First-principles data

C15H16AgN3O3S (#2); r²SCAN+rVV10; cell volume per atom 9.8 Å^3/atom
Zr3W3C5 (Cm), -2% biaxial strain in the (001) plane; rev-vdW-DF2; cell volume per atom 12.2 Å^3/atom
Er-Pd-Cu compound ErPdCu4 (#216); SevenNet-0 (machine-learned potential); cell volume per atom 14.5 Å^3/atom
Ga3SbNAs3 (Pmm2); HISS; cell volume per atom 21.1 Å^3/atom
TiV7O12 (P1); r2SCAN meta-GGA; cell volume per atom 10.0 Å^3/atom
Sc2InSe (P63/mmc); r²SCAN+rVV10; cell volume per atom 22.2 Å^3/atom
stannite Cu2HgSnTe4; DFT (PBEsol); cell volume per atom 29.5 Å^3/atom
Gd-Ru-Al compound GdRu2Al10 (#63); r2SCAN meta-GGA; cell volume per atom 16.1 Å^3/atom
Sc4CBr5 (#12); r²SCAN+rVV10; cell volume per atom 22.2 Å^3/atom
V-W-Sn compound VWSn2 (#164); r2SCAN meta-GGA; cell volume per atom 24.0 Å^3/atom
hafnium cobalt telluride Hf6CoTe2 (#189); r2SCAN meta-GGA; cell volume per atom 20.3 Å^3/atom
sodium lanthanum nitride Na3LaN (#123); r2SCAN meta-GGA; cell volume per atom 29.6 Å^3/atom
Fe2TiAl (Fm-3m); DFT (PBEsol); cell volume per atom 11.9 Å^3/atom
L21 MnCo2Sn; r2SCAN meta-GGA; cell volume per atom 13.2 Å^3/atom [experiment: volume = 13.57 Å³/atom (diffraction)]
indium aluminum sulfide InAlS2 (#46); DFT (PBEsol); cell volume per atom 23.0 Å^3/atom
niobium copper gold arsenide NbCuAu3As3 (#12); r²SCAN+rVV10; cell volume per atom 17.2 Å^3/atom
Ca2MgGeN (#123); r²SCAN+SOC; cell volume per atom 19.7 Å^3/atom
GaAl3N4 (R3m), at 12 GPa; r2SCAN meta-GGA; cell volume per atom 10.1 Å^3/atom
lithium barium phosphate (#173); r2SCAN meta-GGA; cell volume per atom 14.1 Å^3/atom
carbon dioxide (#205), under 6 GPa; PET-OMAD-S+D3(BJ) (machine-learned potential); cell volume per atom 10.8 Å^3/atom [experiment: CO2 (Pa-3) at ambient pressure: volume = 14.82 Å³/atom (150 K, diffraction)]
α-beryllium hydride (#72); PBE0; cell volume per atom 7.8 Å^3/atom [experiment: volume = 8.09 Å³/atom (diffraction)]
cubic barium fluoride (#225); PET-OMATPES (a learned potential that was trained on r²SCAN), at its own relaxed structure and not DFT's; cell volume per atom 19.7 Å^3/atom [experiment: volume = 19.86 Å³/atom (diffraction)]
lanthanum iron rhodium telluride La2FeRhTe6 (#14); r²SCAN+rVV10; cell volume per atom 27.1 Å^3/atom
magnesium aluminum titanium oxide MgAl2TiO6 (#33); r2SCAN meta-GGA; cell volume per atom 9.7 Å^3/atom